Simulation summary

r2SCAN+rVV10 predicts that bilayer ZrTiSe4 (remark: this method failed a lab check: work of separation) has a work of separation of 0.312 J/m².

r2SCAN gives Ca2NbN3 (C2/c) a gap slope with pressure of -25.9 meV/GPa, a theoretical gap slope with log volume of 2.73 eV, a theoretical least direct gap slope with log volume of 1.37 eV and a hydrostatic bulk modulus of 106 GPa.

r2SCAN gives TaZn₈ (I4/mmm) a states at the Fermi level per eV per atom of its element (Ta 5d) of 1.47 and a states at the Fermi level per eV per atom of its element (Zn 3d) of 0.013.

r2SCAN predicts that Ti₈TaNb₆ (R3̄) has a mean Bader basin volume (Ti) of 14.1 Å³, a mean Bader basin volume (Ta) of 23.1 Å³ and a mean Bader basin volume (Nb) of 21.9 Å³.

r2SCAN+U gives Mg₆NiMnO₈ (P4/mmm) a net magnetic moment of 0.00 μB/atom.

PBEsol+DMFT predicts that a 2D form of cobalt(II) selenide (R3̄m) (4 layers) has a largest lasting moment of a d shell in the paramagnet of 0.348 μB, a largest instantaneous moment of a d shell of 1.529 μB and a mass enhancement of the quasiparticles of 1.615.

r2SCAN predicts that YbNiAl₂ (Cmcm) has a mean Bader basin volume (Yb) of 16.4 Å³, a mean Bader basin volume (Ni) of 26.3 Å³ and a mean Bader basin volume (Al) of 13.8 Å³.

r2SCAN shifted to the HSE06 gap predicts that CuRhSnS₄ (Imma) has a theoretical onset above band gap of 0.26 eV, an onset of direct absorption at 10 per μm of 2.13 eV, a direct absorption at 589 nm of 8.5 per μm and an efficiency of an ideal solar cell 0.5 μm thick by direct absorption of 22.7 %.

r2SCAN + SOC gives Zn₃Al₂Te₆ (R3) a undoped Seebeck coefficient (a, 900 K) of -464 μV/K and a undoped Seebeck coefficient (c, 900 K) of 356 μV/K.

Experiment gives C12H22N4O10 (P-1) a volume of 8.86 Å³/atom (200 K, diffraction). r2SCAN+rVV10 gives C₁₂H₂₂N₄O₁₀ (P1̄) a volume of 8.4 Å³/atom.

r2SCAN gives thallium aluminum molybdate (P3̄m1) a formation energy of -2.25 eV/atom.

r2SCAN predicts that Ca₃Ga₃Al (Imm2) has a formation energy of -0.49 eV/atom.